First-principles data

| formula | space group | case | functional | remark | result | experiment |
|---|---|---|---|---|---|---|
| PdCuSn₄ | Fmmm | neutral palladium-on-copper antisite defect (Pd_Cu), 24-atom supercell | BEEF-vdW | - | N(E) within ~0.4 eV of E_F 0.421 states/eV per atom | - |
| TiMoS₃Te | P3m1 | - | PBEsol+DMFT | - | largest long-lived d-shell local moment in the paramagnetic state 0.136 μ_B; largest equal-time local magnetic moment of any d shell 1.765 μ_B; mass enhancement factor 1.111 | - |
| Nd3GaO6 | Cmc21 | - | r2SCAN meta-GGA | - | average volume per atom 14.9 Å³ per atom | volume 14.77 Å³/atom (diffraction) |
| Cu₆NbVTe₈ | P4̄2m | hydrogen interstitial (Hᵢ), under the most favorable growth conditions for the defect | r2SCAN+rVV10 with HSE06 band edges | - | defect formation enthalpy with the Fermi energy at midgap 1.79 eV | - |
| CuZn2GaTe4 | I-42m | - | r2SCAN+SOC | The undoped crystal's own electrons and holes change the coefficient by 10 μV/K or more up to 10¹⁸ per cm³ at 900 K, and the second set's often at heavier doping and lower temperature too. Those values hang on the gap, and on giving electrons and holes the same relaxation time. r2SCAN usually makes a gap too narrow. HSE06 gives these bands a gap of 1.54 eV | n_i(600 K) 1.9e+15 per cm³; n_i(900 K) 1.1e+17 per cm³ | - |
| YPS4 | I41/acd | As on S's site, site 32g at 0.09 0.11 0.0, in the growth that favours it most | r2SCAN with HSE06 band edges | further charges may be stable | defect formation energy at the valence band maximum (q = +3) -0.40 eV; defect formation energy at the valence band maximum (q = +2) -0.04 eV; defect formation energy at the valence band maximum (q = +1) 0.18 eV; defect formation energy at the valence band maximum (q = 0) 2.02 eV; defect formation energy at the valence band maximum (q = -1) 3.50 eV | - |
| Cs₂Li₂ZnF₆ | R3̄m | - | r2SCAN meta-GGA | - | energy above the hull (EAH) 64 meV per atom; cohesive energy E_c 3.92 eV atom⁻¹; density 4.32 g/cm³ | - |
| Ba(N3)Cl | P21/m | - | HSE06 hybrid DFT | - | calculated band gap 5.36 eV | - |
| Ba₂CmTaO₆ | R3̄ | - | r2SCAN meta-GGA | - | net magnetic moment 0.00 μB per formula unit | - |
| CuTi₃V₂(PO₄)₆ | P1 | - | HSE06 hybrid DFT | - | highest V on-site moment magnitude within atom-centered spheres 2.29 μ_B; highest Cu on-site moment magnitude within atom-centered spheres 0.82 μ_B | - |
| SrCu₂O₄ | I4₁/a | lanthanum at the strontium position (La_Sr), reservoirs: phases into which the host would decompose | r2SCAN with HSE06 band edges | further charges may be stable | defect formation enthalpy with the Fermi energy at midgap -0.77 eV | - |
| CaNb₃O₈ | Cm | - | r2SCAN meta-GGA | - | log-log slope of magnetic moment versus volume 0.75; K 132 GPa | - |
| CuNiIO6 | P42nm | - | r2SCAN meta-GGA | - | density of states at the Fermi level 0.039 per eV per atom | - |
| BaAs2P | C2/m | - | HSE06 hybrid DFT | - | calculated E_g^dir 1.44 eV; calculated energy gap including spin-orbit interaction 0.91 eV | - |
| La₃In₂Sn | P3̄m1 | - | r2SCAN meta-GGA | - | plasma frequency 3.01 eV; v_F,rms 4.89 ×10⁵ m/s; resistivity–mean free path product (ρλ) 30.0 ×10⁻¹⁶ Ω m²; minimum plasma frequency 2.96 eV; ħω_p (max) 3.12 eV; ρ × λ (best axis) 29.4 ×10⁻¹⁶ Ω m² | - |
| MnGa2S2Se2 | P1 | In substituting for Ga (site 2 of 2), 1 in 10 | DFT-LDA | - | total magnetic moment per cell 25 μ_B; largest on-site spin moment 4.354 μ_B | - |